Calculated properties

DFT-r2SCAN run on La2SiO4(CN2) (P21/c) finished: electronic contribution to the dielectric constant = 3.87, phonon contribution to the static permittivity = 11.5, index of refraction = 1.97, n_max − n_min = 0.149, normal-incidence reflectance below the band gap = 0.106, electronic polarizability = 15.7 Å³ per formula unit
DFT-r2SCAN run on monoclinic Au5SnSb2 (P21/m, No. 11) finished: density of states at the Fermi level with spin-orbit coupling = 0.34 per eV per atom
DFT-r2SCAN run on gallogermanate bromide sodalite (Na4Ga3Ge3O12Br) finished: Ge 4p electron count per atom (filled states) = 1.0, occupied Ge 4p band center relative to the valence band maximum = -3.32 eV, O 2p electron count per atom (filled states) = 5.0, occupied O 2p band center relative to the valence band maximum = -1.70 eV, Br 4p electron count per atom (filled states) = 5.7, occupied Br 4p band center relative to the valence band maximum = -0.05 eV
r²SCAN+rVV10 with HSE06 band edges run on P63/mmc InGaO3(0001) on R-3 CaPtF6(01-12) finished: hole barrier from InGaO3 into CaPtF6 = 2.03 eV, electron barrier from CaPtF6 into InGaO3 = 0.677 eV
DFT-r2SCAN run on monoclinic Ta2RhZn (C2/m, No. 12) finished: total magnetic moment per atom = 0.00 Bohr magnetons per atom
r²SCAN with HSE06 band edges run on fluorite-type barium fluoride, Vac_Ba, at the allowed chemical potentials that minimize its formation energy (remark: further charges may be stable) finished: defect formation energy with E_F halfway between the VBM and CBM = -1.08 eV
DFT-r2SCAN run on tetragonal YTi2Ga2 (I4/mmm, No. 139) finished: total magnetic moment per atom = 0.00 Bohr magnetons per atom
r²SCAN with HSE06 band edges run on tetragonal silver tetrafluoroaurate (AgAuF4) (I4/mcm, No. 140), Au_Ag, at the allowed chemical potentials that minimize its formation energy (remark: further charges may be stable) finished: formation energy in the 0 charge state with the Fermi level at the valence band maximum = 0.47 eV
HSE06 + spin-orbit coupling run on orthorhombic strontium tetraborate (SrB4O7) (Pmn21, No. 31), p-type transport finished: maximum PF/τ at 300 K = 15 ×10¹⁰ W/(m K² s), maximum PF/τ at 600 K = 22 ×10¹⁰ W/(m K² s), maximum PF/τ at 900 K = 24 ×10¹⁰ W/(m K² s)
r²SCAN+rVV10 run on triclinic C17H14O6S (P-1, No. 2) finished: minimum C–H interatomic distance = 1.08 Å, minimum C–O interatomic distance = 1.21 Å, nearest-neighbour C–C distance = 1.36 Å, minimum O–S interatomic distance = 1.43 Å
HSE06 + spin-orbit coupling run on Ba2ZrTiS6 (R-3m) finished: intrinsic Seebeck coefficient at 600 K = -250 μV K⁻¹, intrinsic Seebeck coefficient at 900 K = -169 μV K⁻¹
r²SCAN with HSE06 band edges run on titanite-type CaAlTaO5, Li_Ca finished: ZPL of the conduction-band-to-defect transition (initial charge state 0) = 4.28 eV, Franck-Condon shift d_FC for capture of an electron by a center of charge 0 = 1.56 eV, ⟨ħω⟩ (e⁻ capture, initial q = 0) = 57 meV, Huang–Rhys factor S (lower bound, electron capture, q = 0) = 27.4, classical NMP barrier (e⁻ capture, initial charge state 0) = 1.18 eV, emission peak energy for radiative electron capture in charge state 0 = 2.72 eV
vdW-DF3-opt2 run on tetragonal Cu2AgZn (P4/mmm, No. 123), lattice parameters set to Pd2AgZn values finished: average DOS within approximately ±0.2 eV of the Fermi level = 0.310 states/eV per atom, average Fermi velocity = 9.838 10⁵ m/s
DFT-r2SCAN run on Cs2Ca3(SO4)4 (P21/c) finished: volume = 16.1 Å³ per atom; vs measured: volume 16.04 Å³/atom (299 K, diffraction)
DFT-r2SCAN run on Pd4Au (Immm) finished: density ρ = 13.4 g/cc
DFT-HSE06 run on tetragonal SmNiRuGe2 (I-4m2, No. 119) (remark: doubtful: the run may have ended in a false, metastable or unconverged electronic or spin state) finished: total magnetic moment per atom = 1.19 Bohr magnetons per atom
vdW-DF-cx run on MgCu2-type ZrFe2 finished: local spin moment on Zr = 0.34 Bohr magnetons, local spin moment on Fe = 1.79 Bohr magnetons; vs measured: ordered moment 0.32 μB (for Zr, opposite to the moments of iron, at 4.2 K, by polarised neutron diffraction, on a single crystal), ordered moment 1.56 μB (MgCu2 type, for Fe)
r²SCAN+U run on triclinic MgV8(PO4)12 (P1, No. 1) finished: width of the fully spin-polarized energy window below the VBM = 1.02 eV, CBM offset between the two spin channels = 0.14 eV
r²SCAN+rVV10 run on P63/mmc MoS2(0001) on top of P-4m2 AlGaAs2(112) [zincblende (110)] finished: interface separation energy = 0.255 J m⁻², closest atomic contact across the interface = 3.43 Å, potential step due to the interface dipole = 0.124 eV
DFT-r2SCAN run on La3Zn3Al2 (Cmcm) finished: density of states at the Fermi level = 0.61 per eV per atom
DFT-HSE06 run on anti-CdCl2-type Cs2O (R-3m), interstitial Li finished: (0/+1) donor level above the valence band = 2.21 eV, (0/+1) donor level below the conduction band = 0.05 eV
r²SCAN+rVV10 run on P63/mmc CuS(0001) on R-3m Bi2Se3(0001) (remark: this method failed a lab check: work of separation) finished: interface separation energy = 0.484 J m⁻²
DFT-r2SCAN run on CaNb2O6 (C2/m), (010) surface, ending in CaNb2O6 over CaNb2O6 finished: surface formation energy = 1.02 J m⁻²
DFT-r2SCAN run on hexagonal AgAuGa2O4 (P-6m2, No. 187) finished: band-gap shift per unit pressure = 14.1 meV/GPa, computed ∂E_g/∂(ln V) = -2.32 eV, computed volume deformation potential of the minimum direct band gap = -4.70 eV, modulus of hydrostatic compression = 164 GPa